Computed values

Calculations on electrons as charge carriers in CuAu-I ordered In$_{0.5}$Ga$_{0.5}$As (P-4m2) with HSE06 + spin-orbit coupling yield a Seebeck coefficient at 900 K (doping 1e+18 per cm³) of -257 μV/K and a Seebeck coefficient at 900 K (doping 1e+19 per cm³) of -118 μV/K.

With r2SCAN + spin-orbit coupling, we obtain for Bi2O2Te (I4/mmm) (remark: The undoped crystal's own electrons and holes change the coefficient by 10 μV/K or more up to 10²⁰ per cm³ at 300 K, up to 10²⁰ at 600 K and up to 10²⁰ at 900 K, and the second set's often at heavier doping and lower temperature too. Those values, of which some even have their sign reversed, hang on the overlap, and on giving electrons and holes the same relaxation time. r2SCAN can close a real gap. HSE06 gives these bands a gap of 0.05 eV) a undoped carriers of each sign (300 K) of 3.9e+19 per cm³, a undoped carriers of each sign (600 K) of 7.4e+19 per cm³ and a undoped carriers of each sign (900 K) of 1.2e+20 per cm³.

Calculations on VNi3Al2 (P4/mmm) with r2SCAN yield a mean interband ε2 from 800 to 2500 nm of 37.

With PBEsol+DMFT, we obtain for L12 CrPd$_3$ (Pm-3m) ((001) in-plane biaxial strain of +1.6%, no out-of-plane cell relaxation) a largest lasting moment of a d shell in the paramagnet of 4.366 μB and a largest instantaneous moment of a d shell of 4.449 μB.

With r2SCAN+U, we obtain for Pb$_2$CrF$_7$ (P2$_1$/c) a field gradient Vzz (Cr) of -0.95 ×10²¹ V/m², a field gradient's asymmetry (Cr) of 0.97, a quadrupole coupling size (Cr) of 3.43 MHz and a highest NQR line (Cr) of 1.96 MHz.

With r2SCAN+U, we obtain for NiTe$_4$O$_{12}$ (P1) an electrons per atom (filled shells, Ni 3d) of 8.2, a band centre from the valence band top (filled shells, Ni 3d) of -3.35 eV, an electrons per atom (filled shells, Te 5s) of 0.9, a band centre from the valence band top (filled shells, Te 5s) of -10.22 eV, an electrons per atom (filled shells, Te 5p) of 1.3 and a band centre from the valence band top (filled shells, Te 5p) of -6.82 eV.

Calculations on BaCdCu2Zn (I-4m2) (on the lattice of BaCdAu2Zn) with SevenNet-l3i5 (machine-learned potential) yield a lowest optical phonon at the zone centre (negative if imaginary) of 43.46 cm⁻¹.

Calculations on electrons as charge carriers in BaAl$_2$P$_2$ (P2$_1$/c) with r2SCAN + spin-orbit coupling (remark: The undoped crystal's own electrons and holes change the coefficient by 10 μV/K or more up to 10¹⁸ per cm³ at 900 K, and the second set's often at heavier doping and lower temperature too. Those values hang on the gap, and on giving electrons and holes the same relaxation time. r2SCAN usually makes a gap too narrow. HSE06 gives these bands a gap of 1.56 eV) yield a highest power factor over relaxation time (300 K) of 12 ×10¹⁰ W/(m K² s), a highest power factor over relaxation time (600 K) of 29 ×10¹⁰ W/(m K² s) and a highest power factor over relaxation time (900 K) of 41 ×10¹⁰ W/(m K² s).

With r2SCAN+rVV10 with HSE06 band edges, we obtain for interstitial Cl in ScOCl (Pmmn) a zero phonon line (electron capture at charge 0) of 3.88 eV, a relaxation energy (electron capture at charge 0) of 1.43 eV, an emission peak if radiative (electron capture at charge 0) of 2.46 eV and an emission width at 300 K (electron capture at charge 0) of 0.69 eV.

With r2SCAN with HSE06 band edges, we obtain for a vacancy on the Ga sublattice (VGa) in chalcopyrite CuGaSe$_2$ (in the growth environment that most promotes this defect) (remark: further charges may be stable) a formation energy with Fermi level in mid gap of 1.46 eV.

With r2SCAN shifted to the HSE06 gap, we obtain for Ba$_2$CmF$_8$ (C2/m) a refractive index at 589 nm (along b) of 1.73, a refractive index at 589 nm (at 6° from c) of 1.78 and a refractive index at 589 nm (nearly perpendicular to the bc plane) of 1.86.

With r2SCAN shifted to the HSE06 gap, we obtain for NaBa$_4$B$_3$N$_6$ (Im-3m) a refractive index at long wavelengths of 2.00, an electronic permittivity of 4.01, a refractive index at 589 nm of 2.06, a Abbe number of 22, an onset of direct absorption at 1 per μm of 3.77 eV and a theoretical onset above band gap of 0.56 eV.

Calculations on TiMnFe$_4$ (P3m1) with r2SCAN yield a density of 7.05 g/cm³, an energy above competing phases of 101 meV/atom, a cohesive energy of 4.45 eV/atom and a states at Fermi level of 0.84 per eV per atom.

With r2SCAN, we obtain for CsPuMo$_2$O$_8$ (P-3m1) a site moments (Pu) of 4.32 μB.

Calculations on Sc$_6$TeO$_{12}$ (R-3) (P = 12 GPa) with HSE06 yield a lattice constant a of 9.076 Å, a lattice constant c of 8.570 Å, a density of 4.802 g/cm³, a mean distance to the nearest neighbour of 1.963 Å, a shortest distance from O to its first shell of neighbours of 1.890 Å and a longest distance from O to its first shell of neighbours of 2.192 Å. As measured, Sc6TeO12 (rhombohedral, R-3) at ambient pressure has a = 9.245, c = 8.734 Å (298 K, powder XRD).

Calculations on the Al$_{0.25}$Ga$_{0.75}$As$_{0.875}$P$_{0.125}$/Al$_{0.4375}$Ga$_{0.5625}$As$_{0.75}$P$_{0.25}$ heterojunction (substrate: GaAs(001)) with HSE06 + spin-orbit coupling yield an electron barrier from the first layer into the second of 0.024 eV, a hole barrier from the first layer into the second of 0.153 eV, a theoretical first layer's gap of 1.717 eV and a theoretical second layer's gap of 1.894 eV.

With r2SCAN, we obtain for InNb$_3$O$_9$ (P2$_1$) an elastic constant (C44) of 25.8 GPa, an elastic constant (C55) of 99.5 GPa, an elastic constant (C66) of 14.4 GPa, an elastic constant (C15) of -12.7 GPa, an elastic constant (C25) of -3.9 GPa and an elastic constant (C35) of -34.8 GPa.

With r2SCAN+rVV10, we obtain for CsKMg$_2$Bi$_2$ (P4mm) a mean Bader basin volume (Cs) of 43.0 Å³, a mean Bader basin volume (K) of 25.9 Å³, a mean Bader basin volume (Mg) of 8.6 Å³ and a mean Bader basin volume (Bi) of 64.6 Å³.

With r2SCAN, we obtain for Ho$_3$Ag$_4$Sn$_4$ (Immm) a unscreened plasma energy of free electrons of 3.05 eV, a least unscreened plasma energy over polarisations of 2.20 eV, a lowest plasmon of 12.80 eV, a sunlight absorbed by an opaque piece of 49 %, a daylight through a 10 nm film of 23 % and a width of hyperbolic range of 0.00 eV.

Calculations on La$_4$Bi$_2$O$_9$ (P1) with r2SCAN yield an electron mass (at 21° from [1−10]) of 1.1 m_e, an electron mass (at 19° from [11−1]) of 1.4 m_e and an electron mass (at 10° from [011]) of 4.2 m_e.

Calculations on a defect pair of Sr at the Hf position and Y at the Zr position (SrHf–YZr) in ordered Hf$_{0.5}$Zr$_{0.5}$O$_2$ (Pc) (alloy in an ordered configuration) with HSE06 yield a net spin moment (charge -1) of 0 μB and a net spin moment (charge -3) of 0 μB.

Calculations on the C15 LuIr$_2$(100)/orthorhombic Sb$_2$S$_3$(100) interface with r2SCAN+rVV10 yield a shortest distance across of 2.25 Å and an interface dipole of -1.77 eV.

Calculations on Ni$_3$Au$_2$Zn$_3$ (P-4m2) with revTPSS yield a volume of 12.8 Å³ per atom.

With HISS, we obtain for Fr$_4$Na$_4$Te$_3$Se (I4mm) (+3% uniaxial deformation along [110]) a lowest optical phonon at the zone centre (negative if imaginary) of 26.02 cm⁻¹.

With r2SCAN+rVV10 with HSE06 band edges, we obtain for a vacancy on the Se sublattice (VSe) in Tl$_2$HfSe$_3$ (P2$_1$/m) (2e Wyckoff site, (x, y, z) = (0.13, 0.25, 0.69)) (remark: further charges may be stable) a zero phonon line (electron capture at charge +2) of 0.57 eV, a relaxation energy (electron capture at charge +2) of 0.39 eV, a mean phonon energy (electron capture at charge +2) of 7 meV, a lower bound on the Huang Rhys factor (electron capture at charge +2) of 54.7 and a classical barrier to nonradiative capture (electron capture at charge +2) of 0.02 eV.

With SevenNet-l3i5 (machine-learned potential), we obtain for ZnZrIrNi (F-43m) a lowest optical phonon at the zone centre (negative if imaginary) of 75.81 cm⁻¹.

With r2SCAN, we obtain for Mn2RuIr (P4/mmm) an energy of formation of -0.30 eV per atom.

With r2SCAN+rVV10, we obtain for Rb$_3$ThNp$_3$Se$_8$ (C2/m) a field gradient Vzz (Th) of 9.95 ×10²¹ V/m², a field gradient's asymmetry (Th) of 0.26, a quadrupole coupling size (Th) of 748 MHz and a highest NQR line (Th) of 222 MHz.

Calculations on Np3(SH)S5 (Cmc21) with r2SCAN yield a volume of 23.1 Å³ per atom.

With r2SCANh, we obtain for CsSbTeO$_6$ (Imma) a net moment of 0.00 μB per atom.

Calculations on monolayer WSe2 on IrTe2 with r2SCAN+rVV10 yield a unrelaxed work of separation of 0.330 J/m², a spacing of 3.43 Å, a work function of the contact of 5.09 eV and a change of vacuum level on adding the sheet of -0.381 eV.

Calculations on EuGdMg$_2$ (P4/mmm) with r2SCAN yield a net moment of 0.00 μB per atom.